First-principles data

* ZrTiO4 (C2/m), +3% uniaxial strain along [001], other dimensions held: DFT-r2SCAN theoretical smallest direct gap 3.766 eV [expt.: unstrained ZrTiO4 (alloy, Pbcn): band gap = 3.65 eV (diffuse reflectance at room temperature)]
* CaSr3O4 (Pm-3m), +1% uniaxial strain along [001], other dimensions held: RS-DDH theoretical smallest direct gap 5.619 eV
* indium sulphide (Cc), -3% uniaxial strain along [010]: PBEsol+D3 theoretical smallest direct gap 1.746 eV [expt.: unstrained In2S3 (β, I41/amd): smallest direct gap = 2.03 eV (300 K, optical)]
* SnBiO2Cl (I4mm): DD-r2SCANH theoretical smallest direct gap 2.818 eV
* Zn2Hg2CdSe5 (R3m), +3.6% biaxial strain in the (0001) plane, other dimensions held: MS-PBEl (remark: doubtful: the gap is so narrow that the bands may be crossed or inverted) theoretical smallest direct gap 0.029 eV
* As2Se3 (P-3m1): r2SCAN0 theoretical smallest direct gap 1.634 eV [expt.: As2Se3 (phase not stated): smallest direct gap = 2.0 eV (single crystal, 300 K, optical absorption)]
* Hf3Sr2S8 (C2/m), at 2 GPa: DD-r2SCANH theoretical smallest direct gap 3.136 eV
* Cu2ZnSiS4 (Pmn21), +2.25% uniaxial strain along [001], other dimensions held: evGW0@r2SCAN theoretical smallest direct gap 2.346 eV [expt.: unstrained Cu2ZnSiS4 (wurtz-stannite, Pmn21): smallest direct gap = 3.39 eV (single crystal, E perpendicular to c, extrapolated to 0 K, piezoreflectance)]